Simulation summary

[r2SCAN+U] Ba2CuMgNi2F14 (P-1): average volume per atom = 12.6 A^3/atom
[r²SCAN] Sc4PdAu2Zn (R-3m) (remark: metallic, and in good metals electrons carry most of the heat): Pugh's ductility index (B/G) = 2.57, longitudinal wave speed cL = 4.46 km/s, shear-wave speed cs = 2.26 km/s, vm = 2.53 km/s, ΘD = 283 K, theoretical minimum κL = 0.71 W/(m K)
[r2SCAN+U] Ba2CrO4 (P2_1/c): number of 5p electrons per barium atom in filled states = 5.9, Ba 5p-band center vs. VBM (occupied states) = -12.42 eV, number of 3d electrons per chromium atom in filled states = 4.0, Cr 3d-band center vs. VBM (occupied states) = -3.70 eV, number of 2p electrons per oxygen atom in filled states = 5.1, O 2p-band center vs. VBM (occupied states) = -3.56 eV
[r2SCAN+rVV10 with HSE06 band edges] Fd-3m MgCu2(100) on F-43m ZnS(110) (remark: this method failed a lab check: a barrier's change between two metals on one substrate): electron Schottky barrier = 1.22 eV, hole Schottky barrier = 2.18 eV
[r2SCAN+U] BaSm2NiO5 (Immm): mean on-site interatomic force constant (IFC) for Ba = 75 N/m, mean on-site interatomic force constant (IFC) for Sm = 248 N/m, mean on-site interatomic force constant (IFC) for Ni = 231 N/m, mean on-site interatomic force constant (IFC) for O = 146 N/m
[r2SCAN+rVV10] SrTeSe2 (Pm): EFG Vzz (Sr) = -0.92 ×10²¹ V/m², EFG asymmetry parameter η at the Sr site = 0.43, absolute value of eQV_zz/h at the strontium nucleus = 6.75 MHz, highest ν_NQR(Sr) = 1.11 MHz, EFG Vzz (Te) = -69.4 ×10²¹ V/m², EFG asymmetry parameter η at the Te site = 0.31
[r2SCAN+rVV10] CsIn7S9 (Pmmn), at 600 K: 50% thermal conductivity accumulation frequency at 100 nm grain size = 46 cm-1, 90% thermal conductivity accumulation frequency at 100 nm grain size = 138 cm-1
[r²SCAN] Ta2Ir2GaSb (I-42d): maximum phonon frequency = 236 cm-1, frequency of the highest longitudinal optical (LO) mode at the Γ point = 236 cm-1, average phonon wavenumber = 158 cm-1, Debye temperature from the first moment of the phonon density of states = 304 K, maximum phonon gap = 0 cm-1, zero-point energy = 29.4 meV atom⁻¹
[PET-MAD-S 1.6 (machine-learned potential)] barium fluosilicate (BaSiF6) (R-3m), +1% uniaxial strain along [0001]: average volume per atom = 13.2 A^3/atom; vs measured: unstrained BaSiF6 (R-3m): volume 13.08 Å³/atom (diffraction)
[r2SCAN with spin–orbit coupling] Fe2Rh5Zn (I4/mmm): MAE per unit volume = 0.58 MJ/m³
[HSE06] CaCuO2 (P2_1/c): calculated min. direct gap = 3.45 eV
[HSE06] WGa8 (I4/mmm): near-Fermi-level density of states (DOS, window half-width ≈ 0.2 eV) = 0.408 states/eV per atom
[r2SCAN0] Ag5Se2Cl (C2/m), +0.8% biaxial strain in the (001) plane: calculated bandgap = 2.53 eV
[r²SCAN] Lu2In (P6_3/mmc): number of 5p electrons per indium atom in filled states = 2.5, In 5p-band center vs. EF (occupied states) = -2.16 eV
[r2SCAN+rVV10 with HSE06 band edges] Ba2OTe(001) [P4/nmm]/Cu2ZnGeS4(001) [I-42m]: VBM of the film relative to the substrate = -0.40 eV, CBM of the film relative to the substrate = 0.36 eV
[r2SCAN with spin–orbit coupling] Sc2MnGa8 (P4/mmm): MAE per unit volume = -0.13 MJ/m³, MAE = -0.15 meV per magnetic atom